{"compound": "triclinic La₃(BO₃)S₃", "space_group": "P1̄", "system": "hole transport", "method": "r²SCAN + SOC", "highest power factor over relaxation time (300 K) [×10¹⁰ W/(m K² s)]": 5.0, "highest power factor over relaxation time (600 K) [×10¹⁰ W/(m K² s)]": 10, "highest power factor over relaxation time (900 K) [×10¹⁰ W/(m K² s)]": 15}
{"compound": "monoclinic W₂Si₂O₇", "space_group": "C2/m", "method": "DFT-HSE06", "net moment [μB/atom]": 0.00}
{"compound": "rhombohedral ordered Cs₀.₈Li₀.₂I", "space_group": "R3̄m", "method": "MACE-MPA-0 (machine-learned potential)", "energy of formation [eV/atom]": -1.56}
{"compound": "orthorhombic Si₂CN₄", "space_group": "Aea2", "system": "+1.2% uniaxial strain along [100]", "method": "HISS", "lowest optical phonon at the zone centre (negative if imaginary) [cm⁻¹]": 110.9}
{"compound": "Ba3Ag4In4", "space_group": "C2/m", "method": "DFT-r2SCAN", "permittivity at 633 nm (ε1)": -7.7, "permittivity at 633 nm (ε2)": 9.4}
{"compound": "GaSnSe2", "space_group": "I4/mcm", "method": "r²SCAN+rVV10", "permittivity at 633 nm (ε1)": 7.3, "permittivity at 633 nm (ε2)": 2.6}
{"compound": "cubic RhPS", "space_group": "P2₁3", "method": "DFT-r2SCAN", "remark": "signs depend on the cell's orientation", "Pockels coefficient (r41) [pm/V]": -0.08}
{"compound": "monoclinic Li₄BeBr₆", "space_group": "Cc", "method": "r²SCAN + SOC", "r2SCAN gap with the coupling [eV]": 5.47}
{"compound": "AgCu2I4", "space_group": "P-42m", "method": "DFT (LDA)", "computed band gap [eV]": 0.00}
{"compound": "tetragonal NdPaO₄", "space_group": "P4/mmm", "method": "DFT-r2SCAN", "energy above competing phases [meV/atom]": 28}
{"compound": "Zr2Pd9In", "space_group": "I4mm", "method": "DFT-r2SCAN", "colour CIELAB (L*)": 82, "colour CIELAB (a*)": -2, "colour CIELAB (b*)": 0.00, "colour CIELAB (C*)": 2}
{"compound": "rhombohedral Y₄CuAg₂Al", "space_group": "R3̄m", "method": "DFT-r2SCAN", "remark": "metallic, and in good metals electrons carry most of the heat", "bulk over shear modulus": 2.55, "longitudinal sound speed [km/s]": 4.27, "transverse sound speed [km/s]": 2.17, "mean sound speed [km/s]": 2.43, "Debye temperature [K]": 254, "minimum lattice thermal conductivity [W/(m K)]": 0.59}
{"compound": "rhombohedral Ca₄Pd₂PtAg", "space_group": "R3̄m", "method": "DFT-r2SCAN", "plasma frequency [eV]": 4.54, "rms Fermi velocity [×10⁵ m/s]": 8.75, "resistivity times mean free path [×10⁻¹⁶ Ω m²]": 21.7, "lowest plasma frequency [eV]": 4.49, "highest plasma frequency [eV]": 4.56, "resistivity times mean free path along best axis [×10⁻¹⁶ Ω m²]": 21.6}
{"compound": "cubic MgO₂", "space_group": "Pa3̄", "system": "-1.5% biaxial strain in the (001) plane, other dimensions held", "measured": "MgO2 (Pa-3): optical gap 4.41 eV (nanostructure, UV-Vis absorption)", "method": "RS-DDH", "computed band gap [eV]": 8.28}
{"compound": "Fr2TiTe3O12", "space_group": "R-3m", "method": "DFT-r2SCAN", "energy of formation [eV/atom]": -1.69}
{"compound": "trigonal W₅InB₁₈", "space_group": "P3m1", "system": "In at infinite dilution", "method": "DFT-r2SCAN", "heat of solution of the dopant [eV]": 4.60, "heat of solution of the dopant at saturation [eV]": 4.60, "change of volume by one atom of the dopant [Å³]": 7.4}
{"compound": "MgTiPd6", "space_group": "P4/mmm", "method": "DFT-r2SCAN", "volume [Å³/atom]": 15.0}
{"compound": "monoclinic ordered YSe₀.₂S₀.₈", "space_group": "C2/m", "method": "DFT-r2SCAN", "electrons per atom (filled shells, Y 4d)": 2.2, "electrons per atom (filled shells, Se 4p)": 4.6, "band centre from the Fermi level (filled shells, Se 4p) [eV]": -5.11, "electrons per atom (filled shells, S 3p)": 4.6, "band centre from the Fermi level (filled shells, S 3p) [eV]": -5.62}
{"compound": "hexagonal Sr₃BSbO₃", "space_group": "P6₃/mmc", "system": "substitutional Bi on the Sb site, 1 in 6", "method": "DFT-PBEsol", "computed widest gap near the Fermi level [eV]": 2.177, "computed gap between filled and empty levels [eV]": 2.177}
{"compound": "Tb2Ru2O7", "space_group": "Fd-3m", "system": "neutral Ru vacancy, Ru-rich", "method": "DFT-r2SCAN", "unrelaxed formation energy [eV]": 6.81}
{"compound": "tetragonal Hg₂Cd₃SeS₄", "space_group": "I4̄m2", "system": "Se vacancy, in the growth that favours it most", "method": "r²SCAN+rVV10 with HSE06 band edges", "remark": "further charges may be stable", "formation energy with Fermi level in mid gap [eV]": 0.73}
{"compound": "trigonal TiAs₂O₆Cl₂", "space_group": "P3̄", "method": "DFT (LDA)", "remark": "doubtful: it includes the strain energy of another functional's geometry", "energy of formation [eV/atom]": -1.74}
{"compound": "La2Mg4RuPt", "space_group": "Amm2", "method": "DFT-r2SCAN", "interband ε2 (3 eV)": 9.5, "interband ε2 (5 eV)": 5.0}
{"compound": "CdSiAs₂(110)/CdGeAs₂(110), fit 3", "method": "r²SCAN+rVV10 with HSE06 band edges", "remark": "this method missed its lab check", "valence offset (film less substrate) [eV]": -0.30, "conduction offset (film less substrate) [eV]": 0.70}